formula; space group; method; V/N [A^3/atom]; expt.
VMo3; Immm; PET-MAD-S 1.6 (machine-learned potential); 15; -
Li2HgSI2; Cmc21; r2SCAN+rVV10; 29; -
ordered Mg0.125Cd0.875O; P3m1; r2SCANh; 16; -
Ruddlesden-Popper Ba2SnO4; I4/mmm; rigid-ion Morse (force field); 16; volume = 16.17 Å³/atom (diffraction)
KAlSeS; C2; DFT-r2SCAN; 29; -
K2U2TiSe6; C2/m; r2SCAN+rVV10; 30; -
MgScPtRh; F-43m; r2SCAN+rVV10; 16; -
Ba4Tl3InAs4; Cm; MACE-MPA-0+D3(BJ) (machine-learned potential); 33; -